Calculated properties

Al2O3 (space group C2/c, no. 15)
functional: DFT-r2SCAN
shear modulus G: 123 GPa
E: 311 GPa
Poisson coefficient: 0.26
mass density: 3.68 g/cc
inverse volume compressibility: 216 GPa
universal elastic anisotropy index: 0.76
measured: Al2O3 (R-3c): shear modulus = 150 GPa (cutting-tool ceramic), bulk modulus = 253.5 GPa (295 K, Voigt-Reuss-Hill average of measured elastic constants); Al2O3 (phase not stated): Young's modulus = 390 GPa (fiber), Poisson's ratio = 0.23 (ceramic, 99.5% purity); Al2O3 (sapphire, R-3c): density = 3.98 g/cm³ (293 K)